First-principles data

According to DFT-PBEsol, Ga2AlP3 [I-4m2] has a V/N of 20.2 Å³/atom.
According to DFT (r2SCAN), CsRb3AuSb [Cmcm] has an enthalpy of formation of -0.43 eV atom⁻¹.
According to r²SCAN+rVV10, Au2SnF8 [P-1] has an enthalpy of formation of -1.76 eV atom⁻¹.
At the MACE-MPA-0 (machine-learned potential) level, TaNi2 [I4/mmm] shows a V/N of 13.4 Å³/atom. When it is measured, the volume is 13.11 Å³/atom (diffraction).
According to r²SCAN+rVV10, the (001) surface of LaPdBi [P4/nmm] has a work function of 2.92 eV.
At the SevenNet-0 (machine-learned potential) level, WIrCoAl [P4mm] (remark: doubtful: it relaxed to a cell whose proportions differ from the given one's by over 8%) shows a lowest zone-center optical phonon frequency (negative if imaginary) of 74.82 cm-1.
According to hybrid DFT (HSE06), Tl2Ga2Sb2O7 [P-3m1] has a calculated min. direct gap of 3.99 eV.
At the LDA (VWN) level, AlH3 [R-3c] (at 20 GPa) shows a hole effective mass (harmonic mean over directions) of 0.584 m0.